Task: estimate the r2SCAN+U+rVV10 result for MoBr2F in C2/c.
Answer: total magnetic moment per atom 0.00 μ_B/atom

Q: What does r2SCAN meta-GGA give for CaNiSi in P213, #198?
A: The unscreened Drude plasma energy is 2.62 eV, the lowest volume plasmon energy Ep is 13.96 eV, the plasmonic quality factor −ε1/ε2 at 633 nm is 0.13, the solar absorptance αs (opaque) is 43 %, the T_vis of a 10 nm film is 25 % and the average interband dielectric loss factor ε″ over the 800–2500 nm band is 33.

Q: What does r2SCAN meta-GGA give for oxygen-site nitrogen paired with oxygen-site sulfur in beta-Ga2O3?
A: The metastable (+4/+3) thermodynamic transition level above the valence band edge is -0.16 eV, the metastable (+3/+2) thermodynamic transition level above the valence band edge is 0.45 eV, the metastable (+2/+1) thermodynamic transition level above the valence band edge is 0.24 eV, the metastable (+1/0) thermodynamic transition level above the valence band edge is 2.38 eV and the metastable (0/-1) thermodynamic transition level above the valence band edge is 1.72 eV.

Q: What does r2SCAN meta-GGA give for Ba5NbN4F2 in Amm2, #38?
A: The principal EFG component Vzz at the Nb site is 0.30 ×10²¹ V/m², the niobium electric field gradient (EFG) asymmetry parameter is 0.71, the absolute value of eQV_zz/h at the niobium nucleus is 2.30 MHz, the highest nuclear quadrupole resonance frequency of niobium is 0.367 MHz, the principal EFG component Vzz at the F site is -1.55 ×10²¹ V/m² and the fluorine electric field gradient (EFG) asymmetry parameter is 0.37.

Q: What does r2SCAN+rVV10 give for germanium-site rhodium in Mn2CoGe in F-43m, #216 (1/8 substitution)?
A: The energy of substitution is -0.16 eV.

Q: What does DFT (PBEsol) give for MoP in Cmcm, #63?
A: The mean atomic volume is 13.7 A^3/atom.
As measured, MoP (P-6m2) has a volume of 14.35 Å³/atom (diffraction).

Q: What does r2SCAN+rVV10 with HSE06 band edges give for Ag on In's site in Ag2InAlTe4 in I-4 (remark: further charges may be stable)?
A: The ZPL energy for hole capture by the -2 charge state is 0.89 eV, the Franck–Condon relaxation energy on hole trapping by the -2 charge state is 0.06 eV, the PL peak position for radiative hole capture by the -2 charge state is 0.82 eV and the full width at half maximum of the emission band at room temperature for hole capture at charge -2 is 0.13 eV.

Task: estimate the r2SCAN meta-GGA result for a La5O2NS4(201) slab in C2/m, #12 (S termination above N).
Answer: shift of the outer S atoms toward the vacuum, relative to the slab midplane 0.01 Å

Task: estimate the HSE06 hybrid DFT result for BaB2GeO6 in R-3, #148 (uniaxial strain ε = +1.5% along [0001]).
Answer: calculated energy gap 6.16 eV

Q: What does r2SCAN meta-GGA give for ScNbSnC in P-3m1, #164?
A: The mean atomic volume is 16.9 A^3/atom.

Task: estimate the r2SCAN+rVV10 with HSE06 band edges result for rock-salt MgO(100) deposited on tetragonal InGaP2(100) [zincblende (110)].
Answer: band offset VBM(film) − VBM(substrate) -1.96 eV and band offset CBM(film) − CBM(substrate) 2.96 eV

Q: What does r2SCAN+rVV10 give for a neutral Cr vacancy in CrSe2 in P-3m1 (Cr-rich)?
A: The formation energy before geometry optimization is 4.40 eV and the change in net magnetisation is -4.8 Bohr magnetons.

Task: estimate the r2SCAN meta-GGA result for ZrTi3Nb2Mn12 in P-62m, #189.
Answer: ρ 6.75 g/cm^3, atomisation energy per atom 4.07 eV atom⁻¹ and DOS(EF) 0.54 per eV per atom

Q: What does r2SCAN meta-GGA give for Ce2Ir3Al9 in Cmcm, #63?
A: The formation energy is -0.90 eV atom⁻¹.

Q: What does r2SCAN+rVV10 give for Fr2CuCrSe4 in Fddd?
A: The mean atomic volume is 32.2 A^3/atom.

Task: estimate the AM05 result for KCd2AlS4 in I-42m, #121.
Answer: formation energy -0.84 eV atom⁻¹